## HfTi2N (space group Cmmm, orthorhombic)
r2SCAN results
plasma energy (a): 3.0 eV
plasma energy (b): 3.7 eV
plasma energy (c): 4.1 eV

## pyrite-type copper ditelluride
PBEsol with spin–orbit coupling results
plasma energy: 3.1 eV
root mean square Fermi speed: 0.42 ×10⁶ m/s
states of both spins at Fermi level: 0.48 per eV per atom
electron phonon coupling lambda: 0.49
transport electron phonon coupling: 0.52
phonon energy below which half of the transport coupling lies: 8.9 meV
experimental value: electron–phonon coupling constant 0.5 (by McMillan's formula, from Tc and the Debye temperature)

## La2RhN3 (space group Immm, orthorhombic)
r2SCAN results
plasma energy: 3.8 eV
root mean square Fermi speed: 0.46 ×10⁶ m/s
coupling weighted logarithmic mean phonon energy: 29 meV
coupling weighted root mean square phonon energy: 41 meV
lambda times mean square phonon energy: 410 meV²
phonon energy below which half of lambda lies: 31 meV

## Ta3B4 (space group Immm, orthorhombic)
r2SCAN results
plasma energy (a): 6.7 eV
plasma energy (b): 6.0 eV
plasma energy (c): 5.7 eV